Computed values

At the PBEsol level, Al2Fe5V (R-3m, rhombohedral) (remark: doubtful) shows a volume of 11.1 Å³/atom. According to PBEsol, AlZn2YMg (I-4m2, tetragonal) has a volume of 19.1 Å³/atom. At the r2SCAN+SOC level, Pd2LaMgLi (I-4m2, tetragonal) (+1.6% [100] uniaxial strain) shows a volume of 20.5 Å³/atom. According to PBEsol, Fe4CrV3Ta4 (P2/m, monoclinic) has a volume of 13.3 Å³/atom. At the PBEsol+D3 level, boron tribromide (BBr3) (P6_3/m, hexagonal) (at a pressure of 3 GPa) shows a volume of 23.7 Å³/atom. Measurements on BBr3 (P63/m) at ambient pressure find a volume of 30.65 Å³/atom (diffraction). At the M06-SX level, PdFr2H4 (I4/mmm, tetragonal) shows a volume of 26.0 Å³/atom. According to r2SCAN, Zn2Pt2Ba (I4/mmm, tetragonal) (at a pressure of 1 GPa) has a volume of 20.7 Å³/atom. At the r2SCAN+rVV10 level, C16H14N4NiO6S4 (P-1) shows a volume of 10.9 Å³/atom. In the lab, it shows a volume of 10.98 Å³/atom (100 K, diffraction). At the PBEsol level, reidite (ZrSiO4) (I41/a) shows a volume of 9.8 Å³/atom. Experimentally, it has a volume of 10.09 Å³/atom (diffraction). At the HSE06+D3 level, β-indium monoselenide (-0.5% [11-20] uniaxial strain) shows a volume of 30.2 Å³/atom. According to PET-MAD-S 1.6 (machine-learned potential), NbTaSi (Fmmm, orthorhombic) has a volume of 16.2 Å³/atom. According to r2SCAN+rVV10, K3AsSe4 (Pnma, orthorhombic) has a volume of 31.1 Å³/atom. According to r2SCAN, RhRuV (P3m1, trigonal) has a volume of 13.5 Å³/atom. According to r2SCAN, RbCsH4As2 (Pm, monoclinic) has a volume of 26.7 Å³/atom. According to PET-OMAD-S (machine-learned potential), ThSi2-type yttrium disilicide has a volume of 18.7 Å³/atom. As measured, YSi2 (P6/mmm) has a volume of 17.71 Å³/atom (diffraction). At the r2SCAN level, SnSi7 (Amm2) shows a volume of 21.7 Å³/atom.